First-principles data

hexagonal GaAl₂N₃ (P6₃mc, hexagonal) | PBEsol+D3 | calculated band gap Eg 3.29 eV [expt.: GaAl2N3 (alloy, P63mc): band gap = 4.87 eV (film, optical transmittance and reflectance)]
trigonal RbZnInBr₆ (P312, trigonal) | B3PW91 | calculated band gap Eg 4.19 eV
rhombohedral LaAuO₂ (R3̄m, rhombohedral), at 8 GPa | PBEsol | calculated band gap Eg 2.35 eV
HoCuPb (P63/mmc) | HSE06 (remark: 4f levels left out) | calculated band gap Eg 0.00 eV
1T-SnSe2 (P-3m1), -1.5% biaxial strain in the (0001) plane | rev-vdW-DF2 | calculated band gap Eg 0.38 eV [expt.: unstrained SnSe2 (1T layered hexagonal (trigonal), P-3m1): band gap = 1.21 eV (77.6 K, scanning tunneling spectroscopy)]
Fe3Te2 (Ibam) | HSE06 | calculated band gap Eg 0.00 eV
AuCd-type MoIr, under biaxial strain of -2% in the (001) plane | HSE06 | calculated band gap Eg 0.00 eV [expt.: unstrained MoIr (Pmma): band gap = 0 eV (a metal, no gap)]
tetragonal MoNi (P4/mmm, tetragonal) | PBEsol | calculated band gap Eg 0.00 eV
rhombohedral Ti₃Mo₂Si₂C₇ (R3m, rhombohedral), under biaxial strain of -1.5% in the (0001) plane | HSE12 | calculated band gap Eg 0.00 eV
hexagonal MgCo₆As₃P (P6̄m2, hexagonal) | r2SCAN | calculated band gap Eg 0.00 eV
monoclinic Ba₂PrPaO₆ (P2₁/c, monoclinic) | r2SCAN (remark: 4f levels left out) | calculated band gap Eg 3.83 eV
beta-arsenic tritelluride (R3̄m, rhombohedral), under biaxial strain of -0.8% in the (0001) plane | HISS | calculated band gap Eg 0.62 eV [expt.: unstrained As2Te3 (monoclinic, C2/m): band gap = 1.0 eV (0 K)]
Hf2Ru6B (Fm-3m), on the lattice of Nb2Ru6B | HSE06 | calculated band gap Eg 0.00 eV
rhombohedral FeInF₆ (R3̄, rhombohedral) | QSGW (remark: not the ground state) | calculated band gap Eg 10.31 eV
antifluorite potassium sulphide | AM05 | calculated band gap Eg 2.48 eV
triclinic C₇H₄Ag₂O₆S (P1̄, triclinic) | HSE06 | calculated band gap Eg 4.11 eV
rhombohedral Ra₃Mn₂O₈ (R3̄m, rhombohedral) | r2SCAN+U | calculated band gap Eg 2.13 eV
cubic Sr₃Sn₅S₁₂ (Ia3̄d, cubic) | HSE06 | calculated band gap Eg 0.00 eV
cubic CrCo₃Te₄ (P4̄3m, cubic) | MGGAC | calculated band gap Eg 0.00 eV
tetragonal Ag₂GaBSe₄ (I4̄, tetragonal), in the unit cell of Ag₂InBSe₄ | HSE06 | calculated band gap Eg 1.61 eV
K4TeO4 (P-1) | HSE06 | calculated band gap Eg 3.08 eV
chalcopyrite silver gallium telluride | DD-r2SCANH | calculated band gap Eg 1.26 eV [expt.: band gap = 1.32 eV (chalcopyrite, 298 K, direct)]
Ga4AlInN6 (Cmmm), -1.6% uniaxial strain along [001] | evGW0@r2SCAN | calculated band gap Eg 1.31 eV
rhombohedral Cs₂GeTe₃O₁₂ (R3̄m, rhombohedral) | HSE06 | calculated band gap Eg 2.36 eV